First-principles data

InAlN2 in R3m by PBEsol+D3 (remark: doubtful: it includes the strain energy of another functional's geometry) → E_form -0.82 eV per atom
La2Rh7Ge3 in P-6m2 by r2SCAN → E_form -0.71 eV per atom
Cs34Sr7S24 in P1 by r2SCAN → E_form -1.46 eV per atom
LiNi2O4 in P2/m by r2SCAN → E_form -1.30 eV per atom
TlSmO2 in R-3m by r2SCAN → E_form -2.47 eV per atom
NiCuZn2 in Fm-3m by r2SCAN → E_form -0.17 eV per atom
A15 niobium-tin in Pm-3n by r2SCAN → E_form -0.23 eV per atom; vs observed: NbSn0.3333 (alloy, Pm-3n): formation enthalpy -21.59 kJ/mol (298 K, Knudsen effusion mass spectrometry at high temperature)
Li4Au3 in I-43d by PBE → E_form -0.43 eV per atom